DFT results

Calculations on La2Cu3Zn2 in Cmcm with r2SCAN+rVV10 yield an average volume per atom of 19 Å³ per atom.
With MS-PBEl, we obtain for tetragonal Ta₄Cr₃ in No. 139 an average volume per atom of 15 Å³ per atom.
Calculations on cubic RhAl₂ in No. 225 with rSCAN yield an average volume per atom of 17 Å³ per atom.
Calculations on monoclinic Cd₂Sn₂As₂BiSb in No. 5 (at 2 gigapascals) with LDA yield an average volume per atom of 30 Å³ per atom.
With PET-OMat-S+D3(BJ) (machine-learned potential), we obtain for K2ThCu2S4 in C2/m (at 1.5 GPa) an average volume per atom of 21 Å³ per atom.
With r2SCAN+rVV10, we obtain for NdPdI in P-3m1 an average volume per atom of 31 Å³ per atom.
Calculations on tetragonal Hf₂CN in No. 141 with PBEsol yield an average volume per atom of 12 Å³ per atom.
With MACE-MPA-0 (machine-learned potential), we obtain for rhombohedral SrAg₂Au in No. 160 an average volume per atom of 25 Å³ per atom.
Calculations on triclinic Ni₃Fe₄(PO₄)₆ in No. 2 with r2SCAN+U yield an average volume per atom of 11 Å³ per atom. In experiments on Ni3Fe4(PO4)6 (P-1), the volume is 11.16 Å³/atom (293 K, diffraction).
With r2SCAN, we obtain for tetragonal CaMnOsP₂ in No. 119 an average volume per atom of 16 Å³ per atom.
Calculations on cubic BaZrO₃ in No. 221 ((110)-plane biaxial strain: -3%) with SevenNet-l3i5+D3(BJ) (machine-learned potential) yield an average volume per atom of 15 Å³ per atom. Experimentally, unstrained BaZrO3 (Pm-3m) has a volume of 14.73 Å³/atom (diffraction).
Calculations on orthorhombic CuSiO₃ in No. 51 ((001)-plane biaxial strain: -2.4%) with rev-vdW-DF2 (remark: not the ground state) yield an average volume per atom of 11 Å³ per atom. Measurements on unstrained CuSiO3 (R-3) find a volume of 15.50 Å³/atom (diffraction).
With PBEsol, we obtain for MgZn4O5 in Immm (-1% biaxial strain in the (001) plane) an average volume per atom of 10 Å³ per atom.
Calculations on C14H15N3S in P-1 with r2SCAN+rVV10 yield an average volume per atom of 10 Å³ per atom.
With r2SCAN, we obtain for orthorhombic Pu₂Au₃Al₄Si₂ in No. 65 an average volume per atom of 19 Å³ per atom.
Calculations on Ca2FeNi3As4 in P-4m2 with r2SCAN yield an average volume per atom of 16 Å³ per atom.